* VMoSSe₃ [#156]: DFT (LDA) density of states within about 0.2 eV of the Fermi energy 0.478 states/eV per atom, spin polarisation of the electronic states near the Fermi level -8.50 %, largest on-site spin moment 0.378 Bohr magnetons
* ThCr2Si2-type SrCo₂Si₂, at the lattice parameters of LaCo₂Si₂: DFT-PBEsol density of states within about 0.2 eV of the Fermi energy 0.535 states/eV per atom
* β-Sn [I41/amd], at 6 GPa: DFT (LDA) density of states within about 0.2 eV of the Fermi energy 0.426 states/eV per atom, average Fermi velocity 13.55 10⁵ m/s
* Heusler HfPd₂Al: DFT-PBEsol density of states within about 0.2 eV of the Fermi energy 0.588 states/eV per atom, average Fermi velocity 4.752 10⁵ m/s
* Pt₃Ni₂ [#164]: DFT-PBE density of states within about 0.2 eV of the Fermi energy 1.957 states/eV per atom
* Pt7Cu [Fm-3m]: vdW-DF2 density of states within about 0.2 eV of the Fermi energy 1.523 states/eV per atom
* Ni₆GeSi [#123], under uniaxial strain of -2% in the [001] direction: DFT-PBE (remark: doubtful) density of states within about 0.2 eV of the Fermi energy 0.482 states/eV per atom
* Pt₂Al₃ [#164], -1.5% (0001) biaxial strain: DFT-PBEsol density of states within about 0.2 eV of the Fermi energy 0.169 states/eV per atom, direction-averaged Drude plasma frequency 5.427 eV, Drude plasma frequency for light polarized in the basal plane 5.912 eV, direction-averaged ρλ 17.39 10⁻¹⁶ Ω m², ρλ figure of merit for basal-plane transport 14.64 10⁻¹⁶ Ω m², ρλ along the c-axis 27.80 10⁻¹⁶ Ω m²
* epsilon-titanium dihydride: DFT-PBEsol density of states within about 0.2 eV of the Fermi energy 0.381 states/eV per atom, direction-averaged Drude plasma frequency 3.181 eV, Drude plasma frequency for light polarized in the basal plane 3.115 eV, free-carrier plasma energy in the c direction 3.310 eV, direction-averaged ρλ 15.06 10⁻¹⁶ Ω m², ρλ figure of merit for basal-plane transport 15.80 10⁻¹⁶ Ω m²
* AlB2-type yttrium disilicide: MS2 density of states within about 0.2 eV of the Fermi energy 0.570 states/eV per atom, average Fermi velocity 7.140 10⁵ m/s
* full-Heusler LiIrGa₂: DFT (LDA) density of states within about 0.2 eV of the Fermi energy 0.379 states/eV per atom, average Fermi velocity 8.255 10⁵ m/s
* hexagonal magnesium diboride: DFT-PBEsol density of states within about 0.2 eV of the Fermi energy 0.233 states/eV per atom, average Fermi velocity 8.416 10⁵ m/s, direction-averaged Drude plasma frequency 7.112 eV, Drude plasma frequency for light polarized in the basal plane 7.242 eV, free-carrier plasma energy in the c direction 6.844 eV, direction-averaged ρλ 8.989 10⁻¹⁶ Ω m² [experiment: plasma energy = 6.3 eV (in the basal plane, 295 K, ellipsometry and reflectivity), plasma energy = 6.3 eV (roughly, along c, from the spectral weight below 1.7 eV, at room temperature, by ellipsometry and reflectivity, on a single crystal)]
* scandium monogermanide [#63]: DFT-PBE density of states within about 0.2 eV of the Fermi energy 0.515 states/eV per atom
* hcp Sc [P63/mmc]: DFT-r2SCAN density of states within about 0.2 eV of the Fermi energy 1.917 states/eV per atom, average Fermi velocity 2.366 10⁵ m/s
* NiSiAs [#216], (110) slab, 9.9 Å slab: DFT-PBEsol density of states within about 0.2 eV of the Fermi energy 0.456 states/eV per atom
* niobium metal: DFT (LDA) density of states within about 0.2 eV of the Fermi energy 1.503 states/eV per atom, average Fermi velocity 5.705 10⁵ m/s
* TiIrAl₂ [#119]: DFT-r2SCAN density of states within about 0.2 eV of the Fermi energy 0.421 states/eV per atom, average Fermi velocity 4.789 10⁵ m/s, direction-averaged Drude plasma frequency 4.441 eV, Drude plasma frequency for light polarized in the basal plane 3.252 eV, free-carrier plasma energy in the c direction 6.166 eV, direction-averaged ρλ 13.39 10⁻¹⁶ Ω m²
* rock-salt HfC [Fm-3m], at 8 GPa: DFT-r2SCAN density of states within about 0.2 eV of the Fermi energy 0.121 states/eV per atom, direction-averaged Drude plasma frequency 3.683 eV, direction-averaged ρλ 27.64 10⁻¹⁶ Ω m²
* Ir3Cu [P-6m2]: DFT-PBEsol density of states within about 0.2 eV of the Fermi energy 1.086 states/eV per atom, average Fermi velocity 4.014 10⁵ m/s, GH 136.2 GPa, Hill Young's modulus EH 357.1 GPa, elastic modulus C11 575.6 GPa, elastic modulus C12 210.6 GPa
* Ni₃Ti₂S₂ [#166], at the lattice parameters of Ni₃Sn₂S₂: DFT-PBEsol density of states within about 0.2 eV of the Fermi energy 1.207 states/eV per atom, spin polarisation of the electronic states near the Fermi level 15.13 %, largest on-site spin moment 0.309 Bohr magnetons
* L12 MnZn₃ [#221]: DFT (LDA) (remark: not the ground state) density of states within about 0.2 eV of the Fermi energy 0.569 states/eV per atom, average Fermi velocity 5.158 10⁵ m/s, spin polarisation of the electronic states near the Fermi level -34.75 %, largest on-site spin moment 3.151 Bohr magnetons [experiment: MnZn3 (α): ordered moment = 2.5 μB (for Mn, neutron diffraction)]
* V2AlC MAX phase [P63/mmc]: DFT (LDA) density of states within about 0.2 eV of the Fermi energy 0.541 states/eV per atom
* AuIn2 [Fm-3m]: DFT-PBE density of states within about 0.2 eV of the Fermi energy 0.346 states/eV per atom, average Fermi velocity 11.43 10⁵ m/s
* WCu [P4/nmm]: LAK density of states within about 0.2 eV of the Fermi energy 0.444 states/eV per atom, average Fermi velocity 4.384 10⁵ m/s
* NiRu [R-3m]: DFT-PBEsol density of states within about 0.2 eV of the Fermi energy 1.319 states/eV per atom, average Fermi velocity 3.679 10⁵ m/s, direction-averaged Drude plasma frequency 7.534 eV, Drude plasma frequency for light polarized in the basal plane 7.885 eV, free-carrier plasma energy in the c direction 6.779 eV, direction-averaged ρλ 4.606 10⁻¹⁶ Ω m²
* hcp Hf [P63/mmc]: DFT-r2SCAN density of states within about 0.2 eV of the Fermi energy 0.646 states/eV per atom, average Fermi velocity 4.664 10⁵ m/s
* NbTa₃ [#123]: DFT (LDA) density of states within about 0.2 eV of the Fermi energy 1.368 states/eV per atom, average Fermi velocity 5.321 10⁵ m/s
* damiaoite (PtIn₂): DFT-PBEsol density of states within about 0.2 eV of the Fermi energy 0.376 states/eV per atom, average Fermi velocity 11.42 10⁵ m/s, direction-averaged Drude plasma frequency 7.805 eV, direction-averaged ρλ 9.468 10⁻¹⁶ Ω m²
* LaCu₂ [#191], at the lattice parameters of LaGa₂: MS2 density of states within about 0.2 eV of the Fermi energy 0.720 states/eV per atom, average Fermi velocity 4.478 10⁵ m/s
* PtNi₃Al₄ [#146], 6 GPa: DFT-PBEsol density of states within about 0.2 eV of the Fermi energy 0.242 states/eV per atom
* FeCoNi₂ [#166], -1.5% (0001) biaxial strain, out-of-plane dimension fixed: LDA (VWN) density of states within about 0.2 eV of the Fermi energy 1.143 states/eV per atom, average Fermi velocity 2.962 10⁵ m/s, spin polarisation of the electronic states near the Fermi level -51.47 %, largest on-site spin moment 2.109 Bohr magnetons
* NiAs-type PtSn: DFT (LDA) density of states within about 0.2 eV of the Fermi energy 0.357 states/eV per atom, average Fermi velocity 9.812 10⁵ m/s